DFT results

Within DFT (r2SCAN), a (110)-oriented surface of Ga$_{3}$Zr$_{4}$Lu$_{2}$N$_{3}$ [Cmcm] is found to have an E$_{vac}$ − E$_{F}$ of 2.98 eV.
Be$_{3}$SiO$_{4}$ [C222] was studied in hybrid DFT (HSE06), where its computed electronic band gap equals 2.75 eV.
A neutral Cu-site vacancy in Al$_{2}$CuRh$_{3}$ [P4/mmm] (24-atom cell, from the pure elements) was studied in DFT (r2SCAN), where its formation enthalpy equals 1.54 eV.
nickelphosphide (Ni$_{3}$P) was studied in PBE+U, where its elastic constant C$_{33}$ equals 238 GPa, its elastic constant C$_{44}$ equals 40.6 GPa and its elastic constant C$_{66}$ equals 67.0 GPa.
Al$_{2}$NiMn [P4/mmm] was studied in DFT (r2SCAN), where its shortest Mn–Al bond length equals 2.55 Å and its shortest Ni–Al bond length equals 2.55 Å.
A Nb substitutional on Sn neighboring an O-site vacancy in cassiterite (SnO$_{2}$) was studied in DFT (r2SCAN), where its metastable ε(2+/3+) − E$_{v}$ equals 1.28 eV and its metastable ε(+/2+) − E$_{v}$ equals 1.36 eV.
Within hybrid DFT (HSE06), PaInMn$_{2}$O$_{6}$ [R3] is found to have a computed electronic band gap of 3.69 eV.
farringtonite-type MgCo$_{2}$P$_{2}$O$_{8}$ was studied in r2SCAN+U shifted to the HSE06 gap, where its n$_{∞}$ equals 1.64, its high-frequency relative permittivity equals 2.68, its refractive index at a wavelength of 589 nm equals 1.65, its static electronic birefringence equals 0.038, its double refraction for 589 nm light equals 0.040 and its reciprocal dispersive power equals 57.
TiPbO$_{3}$ [Imma] was studied in SCAN+rVV10, where its volume equals 13.1 Å³/atom. Experiment gives TiPbO3 (P4mm) a volume of 12.68 Å³/atom (298 K, diffraction).
Nb$_{2}$Gd$_{4}$Na$_{2}$K$_{2}$O$_{13}$ [C2/c] was studied in DFT (r2SCAN), where its number of electrons in occupied 4d states per Nb atom equals 2.6, its Nb 4d-band center vs. VBM (occupied states) equals -3.51 eV, its number of electrons in occupied 2p states per O atom equals 4.9 and its O 2p-band center vs. VBM (occupied states) equals -1.89 eV.
Within r2SCAN+U, PuNpSr$_{2}$O$_{6}$ [P2$_{1}$/c] is found to have a saturation magnetic polarisation J$_{s}$ of 0.52 T.
Ir$_{5}$CoSc$_{6}$ [Cmmm] was studied in DFT (r2SCAN), where its Co atomic magnetic moment μ(Co) equals 1.39 Bohr magnetons.
Within HSEsol, Ta$_{2}$O$_{3}$Cl$_{3}$ [Ibam] is found to have a net magnetic moment μ of 0.00 μ_B/atom.
Within hybrid DFT (HSE06), InBaN [C2/m] is found to have a computed electronic band gap of 0.00 eV.
Within r2SCAN+U+rVV10, Fe$_{2}$(C$_{2}$O$_{4}$)(HPO$_{4}$)$_{2}$·4H$_{2}$O [P2$_{1}$/c] is found to have a largest sphere-integrated spin magnetisation of 4.01 Bohr magnetons and an altermagnetic stabilisation energy, min E$_{other}$ − min E$_{AM}$ of -11 meV per magnetic atom.
Within WC, AlCa$_{3}$N$_{3}$ [P4/mmm] is found to have a lowest Γ-point phonon frequency excluding acoustic modes (imaginary reported as negative) of 121.7 cm⁻¹.
Within r2SCAN+D3(BJ), a Br substitutional on Se (site 3 of 5) in Zr$_{2}$HfSSe$_{5}$ [P3m1] (1 in 20) is found to have a substitutional energy of 0.00 eV.
Ru$_{2}$TlO$_{8}$ [C2/m] was studied in DFT (r2SCAN), where its plasma energy ħω_p equals 1.03 eV, its root-mean-square Fermi velocity equals 1.08 ×10⁵ m/s, its ρλ equals 53.8 ×10⁻¹⁶ Ω m², its ħω_p,min equals 0.82 eV, its largest principal value of ω$_{p}$ equals 1.28 eV and its resistivity scaling figure of merit ρλ for the best axis equals 38.8 ×10⁻¹⁶ Ω m².
Within r2SCAN+rVV10 shifted to the HSE06 gap, Rb2ZrTeS2 [Cmcm] is found to have a n$_{∞}$ of 2.26, a high-frequency relative permittivity of 5.11, a refractive index at a wavelength of 589 nm of 2.51, a static electronic birefringence of 0.193, a double refraction for 589 nm light of 0.317 and a lowest photon energy with direct absorption coefficient α$_{dir}$ ≥ 1 μm⁻¹ of 2.48 eV.
A Si substitutional on As (site 2 of 3) in AlIn$_{5}$N$_{3}$As$_{3}$ [Cm] (1 in 9) was studied in DFT (r2SCAN), where its lattice parameter along the a axis equals 14.66 Å, its cell parameter along the b axis equals 3.814 Å, its lattice parameter c equals 8.852 Å, its average bond length at the dopant site (4 nearest neighbors) equals 2.550 Å and its relative change in volume per atom equals -0.272 %.
TiZrGe2As2 [P4mm] was studied in DFT-PBEsol, where its elastic constant C$_{33}$ equals 242.5 GPa, its elastic constant C$_{44}$ equals 63.38 GPa, its VRH Poisson's ratio equals 0.226, its longitudinal sound speed in the polycrystalline material equals 5.793 km s⁻¹, its polycrystalline transverse sound velocity equals 3.448 km s⁻¹ and its Debye temperature (elastic) equals 439.6 K.
Within hybrid DFT (HSE06), ordered Mg$_{0.2}$Cd$_{0.8}$Te [I$\bar{4}$m2] is found to have a lattice parameter along the a axis of 4.630 Å, a lattice parameter c of 32.67 Å, a calculated density of 5.273 g/cm3, an average nearest-neighbour interatomic distance of 2.829 Å, a minimum first-shell distance around Te of 2.802 Å and a longest Te–X distance (X = first-shell neighbor) of 2.844 Å.
Within WC, a (001)-oriented surface of orthorhombic YLaO$_{3}$ (8.8 Å film) is found to have a surface electron affinity (EA) of 1.59 eV.
A (20$\bar{3}$)-oriented surface of Gd$_{5}$Te$_{7}$ [C2/m] was studied in DFT (r2SCAN), where its E$_{vac}$ − E$_{F}$ equals 4.12 eV.